Computed values

1. tetragonal ordered AlP₀.₅Sb₀.₅ (P-4m2, #115), at 2 GPa: PBE (remark: doubtful) electron effective mass m* 0.21 m0
2. Föppl-structure dilithium peroxide: PBEsol (remark: without LO-TO splitting) highest optical phonon frequency at Γ 827 cm⁻¹; vs measured: highest zone-centre phonon 788 cm⁻¹ (powder, Raman)
3. tetragonal Mn₅Ni₄F₁₈ (P4₂/mnm, #136): r2SCAN+U volumetric mass density 4.27 g/cm^3, formation energy with respect to competing phases 5 meV/atom
4. orthorhombic FeAg₂O₄ (Pnma, #62): r2SCAN volumetric mass density 6.03 g/cm^3, formation energy with respect to competing phases 92 meV/atom, cohesion energy 3.73 eV atom⁻¹
5. hexagonal Co₃Lu₂Si (P6₃/mmc, #194): r2SCAN maximum local magnetic moment 1.46 μB, magnetisation μ_0M 0.00 T, unsigned degree of spin polarisation at E_F 0.0 %, ferromagnetic stabilization energy relative to the lowest competing magnetic order -5 meV per magnetic atom
6. orthorhombic SnLi₆Si₂O₉ (Cmc2₁, #36): r2SCAN volumetric mass density 3.19 g/cm^3, cohesion energy 5.10 eV atom⁻¹
7. orthorhombic Zr₃HfCN₃ (Amm2, #38), -3.6% uniaxial strain along [001]: PET-OMat-S (machine-learned potential) volume 12 A^3/atom
8. tetragonal SiO₂ (silicon(IV) oxide) (I-4, #82), (110) slab, 12.5 Å film: PBE+D3 calculated band-gap energy 3.9 eV; vs measured: bulk SiO2 (phase not stated): band gap 8.6 eV (bulk)
9. inverse perovskite barium lithium hydride: r2SCAN volumetric mass density 3.83 g/cm^3, formation energy with respect to competing phases -58 meV/atom, cohesion energy 2.75 eV atom⁻¹; vs measured: density 3.756 g/cm³ (perovskite, X-ray powder diffraction)
10. tetragonal AlCuAgNb (P4mm, #99): r2SCAN density of states within about 0.2 eV of the Fermi energy 0.292 states/eV per atom, ⟨v_F⟩ 6.585 10⁵ m/s
11. LiH (Fm-3m): PBE volume 8 A^3/atom; vs measured: volume 8.16 Å³/atom (diffraction)
12. monoclinic TiCaOF₄ (P2₁/c, #14): r2SCAN volume 14 A^3/atom
13. SrCd2In2 (I4/mmm): PBEsol E_form -0.3 eV atom⁻¹
14. monoclinic Gd₃RbO₄F₂ (P2₁/m, #11): r2SCAN+rVV10 (remark: the magnetic order is undecided) maximum local magnetic moment 6.87 μB, magnetisation μ_0M 0.00 T, ferromagnetic stabilization energy relative to the lowest competing magnetic order -3 meV per magnetic atom
15. YGaN2 (P-4m2), -1% biaxial strain in the (001) plane: PBEsol volume 14 A^3/atom
16. tetragonal Pt₂BaB (P4/mbm, #127): PBEsol volumetric mass density 10.24 g/cm^3, density of states at the Fermi energy 0.54 per eV per atom
17. hexagonal Ru₃GdSi₂ (P6/mmm, #191): r2SCAN volume 16 A^3/atom
18. orthorhombic HfSr₂O₄ (Cmce, #64): r2SCAN volumetric mass density 6.52 g/cm^3, formation energy with respect to competing phases 14 meV/atom, cohesion energy 6.49 eV atom⁻¹
19. rock-salt BaSe (Fm-3m), -0.75% biaxial strain in the (001) plane: MS2 E_strained − E_unstrained 1.340 meV/atom, ⟨σ_∥⟩ (tension positive) -0.772 GPa
20. Ca2PtTl (Fm-3m): r2SCAN volume 24 A^3/atom
21. wurtzite boron monophosphide, +2.4% biaxial strain in the (11-20) plane: PBEsol volume 12 A^3/atom; vs measured: unstrained BP (F-43m): volume 11.68 Å³/atom (diffraction)
22. hexagonal GeAs (germanium monoarsenide) (P6₃mc, #186): r2SCAN+D4 exfoliation energy 19.8 meV/Å²
23. Ta2Re3O15 (R-3m): PBE volumetric mass density 6.84 g/cm^3, formation energy with respect to competing phases 14 meV/atom, cohesion energy 6.35 eV atom⁻¹, density of states at the Fermi energy 0.15 per eV per atom
24. tetragonal Ti₂HfN₃ (I4/mmm, #139): PBEsol volume 10 A^3/atom
25. tetragonal K₃V(O₂)₄ (potassium tetraperoxovanadate(V)) (I-42m, #121): r2SCAN, of the electrons alone, at long wavelengths index of refraction 1.674, birefringence Δn 0.033
26. rhombohedral ScAlO₃ (scandium orthoaluminate) (R3c, #161): r2SCAN total (electronic + ionic) dielectric constant 15
27. monoclinic ordered PtS₀.₅Se₁.₅ (P2/m, #10), two-dimensional structure, 1 layer: PBE+D3(BJ) energy of cleavage 0.7 J/m^2
28. rhombohedral InYN₂ (R-3m, #166): r2SCAN electron effective mass m* 0.39 m0
29. rhombohedral GdSBr (R-3m, #166): r2SCAN+rVV10 exfoliation energy 11.8 meV/Å²
30. β-silver monoiodide (P6₃mc, #186), at 2 GPa: PBE0 calculated minimum direct band gap 2.717 eV; vs measured: AgI (P63mc) at ambient pressure: band gap 2.8 eV
31. orthorhombic NiCoTa (Imma, #74): PBE net magnetic moment μ 0.0 μB/atom
32. B2 AgMg (Pm-3m, #221), +1.6% biaxial strain in the (110) plane: PBEsol electron-phonon coupling parameter 0.250, electron mean free path at 300 K 23.67 nm